SOGGA predicts that Ga2Se3 (gallium(III) selenide) (space group No. 109) has a calculated band gap of 1.78 eV. Experiment gives Ga2Se3 (phase not stated) a band gap of 1.9 eV.

vdW-DF gives GaOPS3 (space group No. 1) (+2.4% uniaxial strain parallel to [001]) a calculated band gap of 2.63 eV.

evGW0@r²SCAN predicts that 4H-SnS2 (space group P63mc) (+1.5% biaxial strain in the (0001) plane) has a calculated band gap of 2.27 eV. In experiments on unstrained SnS2 (4-layer polytype, P63mc), the band gap is 2.22 eV (optical absorption).

DD-r²SCANH with spin-orbit coupling gives K2SnTe3 (space group No. 64) a calculated band gap of 1.85 eV.

hybrid DFT (HSE06) predicts that Ba2LaO6Pu (space group No. 14) has a calculated band gap of 3.24 eV.

DFT (r2SCAN) gives Au2Ba6PPt (space group No. 146) a calculated band gap of 0.00 eV.

hybrid DFT (HSE06) predicts that wurtzite InN (space group P63mc) (+4.5% shear strain between [1-100] and [0001]) has a calculated band gap of 0.65 eV. In the lab, unstrained InN (P63mc) shows a band gap of 0.7 eV (approximate).

hybrid DFT (HSE06) predicts that a random solid solution of CuAlSSe (space group No. 122) has a calculated band gap of 2.67 eV.